Compound & Symmetry & Case & Functional & Remark & Result & experimental value \\
\hline
spinel CrCuS$_4$Ti & No. 74 & - & DFT-r2SCAN & - & average QTAIM atomic volume of Cu 13.4 Å3; average QTAIM atomic volume of Cr 9.7 Å3; average QTAIM atomic volume of Ti 8.9 Å3; average QTAIM atomic volume of S 22.7 Å3 & - \\
C4H4Cl4O3 & P21/c & - & r²SCAN+rVV10 shifted to the HSE06 gap & - & n (λ = 589 nm, E at 46° to c) 1.58; index of refraction along b at a wavelength of 589 nm 1.64; refractive index at 589 nm in a direction 18° from the a axis 1.80 & - \\
anhydrous calcium tartrate (CaH$_4$C$_4$O$_6$) & No. 20 & - & DFT-r2SCAN & - & frequency of the most intense IR-active phonon 3254 cm⁻¹; integrated intensity of the strongest infrared absorption band 3238 km/mol; total IR intensity 10065 km/mol; ω$_{LO}$,max 3321 cm⁻¹ & - \\
La$_3$O$_{12}$SrTi$_4$ & No. 1 & - & r²SCAN+U shifted to the HSE06 gap & - & refractive index in the long-wavelength limit 2.44; electronic part of the relative permittivity (ε$_{el}$) 5.97; index of refraction n for 589 nm light 2.06; optical birefringence (λ → ∞) 0.080; birefringence at a wavelength of 589 nm 1.014; direct absorption onset at α = 1 μm⁻¹ 1.72 eV & - \\
CuF$_6$Ni & No. 148 & - & r²SCAN+U & - & elastic tensor component C$_{11}$ 90.8 GPa; elastic tensor component C$_{12}$ -10.5 GPa; elastic tensor component C$_{13}$ 41.2 GPa; elastic tensor component C$_{33}$ 134 GPa; elastic tensor component C$_{44}$ 69.8 GPa; elastic tensor component C$_{14}$ -30.4 GPa & - \\
MoSn$_2$Te$_8$W & No. 156 & - & DFT (LDA) & - & density of states N(E) averaged over approximately E$_F$ ± 0.4 eV 0.374 states/eV per atom & - \\
a-Sb$_{47}$Se$_{53}$ & - & - & r²SCAN with HSE06's shift & a learned potential made the glass; this method failed a lab check: Tauc gap, between like materials & computed optical band gap E$_g$ from the Tauc plot 1.173 eV & - \\
CoFeNiPt & No. 160 & (11-20) surface, film thickness 5.2 Å & DFT-r2SCAN & - & surface energy per unit area 2.05 J m⁻² & - \\
CuNiZn & No. 15 & - & DFT-r2SCAN & - & elastic tensor component C$_{44}$ 52.2 GPa; elastic tensor component C$_{55}$ 51.0 GPa; elastic tensor component C$_{66}$ 72.5 GPa; elastic tensor component C$_{15}$ 30.5 GPa; elastic tensor component C$_{25}$ -33.0 GPa; elastic tensor component C$_{35}$ 0.0 GPa & - \\
AlCa$_2$Zn$_{10}$ & No. 58 & - & DFT-r2SCAN & - & Ca-site V$_{zz}$ 2.38 ×10²¹ V/m²; η of the EFG at Ca 0.10; absolute value of eQV_zz/h at the calcium nucleus 2.35 MHz; highest Ca NQR frequency 0.502 MHz; Al-site V$_{zz}$ -1.94 ×10²¹ V/m²; η of the EFG at Al 0.14 & - \\
Ti10Ge7 & P-31m & - & DFT-r2SCAN & - & formation enthalpy -0.74 eV atom⁻¹ & - \\
As$_2$CoZr$_2$ & No. 194 & - & DFT-r2SCAN & - & cohesive energy 5.39 eV atom⁻¹; ρ 7.45 g cm⁻³ & - \\
YIn on c-BN (110) & - & - & r²SCAN with HSE06 band edges & this method failed its lab check & n-type barrier height 2.64 eV; p-type barrier height 3.14 eV & - \\
CaCo2O4 & Pnma & C on O's site, site 4c at 0.3 0.25 0.85 & r²SCAN with HSE06 band edges & further charges may be stable & FWHM at 300 K of the luminescence from hole capture by a centre of charge -1 0.42 eV & - \\
K$_3$O$_3$SV & No. 11 & vanadium vacancy & DD-RSH-CAM & further charges may be stable & (0/+) level relative to the valence band maximum 3.40 eV & - \\
AgAlSeTe & No. 24 & (011) surface, outermost layer Se, subsurface Al, from the bulk band edges & r²SCAN+rVV10 & - & surface electron affinity (EA) 4.24 eV & - \\
NaAuGeTe3 & P21/m & - & r²SCAN+rVV10 & - & density of states at the Fermi energy 0.18 per eV per atom & - \\
AgAu$_3$Ca$_2$Zn$_4$ & No. 115 & - & DFT-r2SCAN & - & volume-normalised absorption cross-section of a small spherical particle in water over 400–700 nm 23 μm²/μm³; volume-normalised absorption cross-section of a small spherical particle in water over 700–1350 nm 3.0 μm²/μm³ & - \\
alpha-elemental gadolinium & - & - & DFT-r2SCAN & - & reflectance dip wavelength 510 nm; reflectance R(λ$_{dip}$) 49 % & - \\
D019 InTi$_3$ & - & - & DFT-r2SCAN & - & B$_0$ 116 GPa & - \\
Au$_3$BaCa & No. 63 & - & DFT-r2SCAN & - & real part ε$_1$ of the complex permittivity for 633 nm light -3.8; optical dielectric constant (imaginary part, 633 nm) 11 & - \\
yttrium cyanamide (Y$_2$(CN$_2$)$_3$) & No. 12 & - & DFT-r2SCAN & - & electron DOS effective mass 2.8 m_0; effective conduction band density of states (300 K) 1.1e+20 cm^-3; energy difference between the first and second conduction bands 1.11 eV; hole effective mass 1.9 m_0; density-of-states mass m$_d$* for holes 3.4 m_0; VB effective density of states at 300 K 1.6e+20 cm^-3 & - \\
AgGaLa$_2$S$_5$ & No. 36 & electrons in the conduction band & r²SCAN+SOC & - & Seebeck coefficient α for a doping density of 1e+18/cm³ at 600 K -600 μV K⁻¹; Seebeck coefficient α for a doping density of 1e+19/cm³ at 600 K -402 μV K⁻¹; Seebeck coefficient α for a doping density of 1e+20/cm³ at 600 K -206 μV K⁻¹; Seebeck coefficient α for a doping density of 1e+21/cm³ at 600 K -50 μV K⁻¹ & - \\
stannite copper cadmium germanium selenide & No. 121 & -3% biaxial strain parallel to (100) & DFT-HSE06 & - & computed smallest direct gap 0.898 eV; E$_{strain}$ 9.065 meV per atom; ⟨σ$_∥$⟩ (tension positive) -2.086 GPa & unstrained Cu2CdGeSe4 (tetragonal stannite, I-42m): band gap 1.2 eV (single crystal, 300 K, optical absorption) \\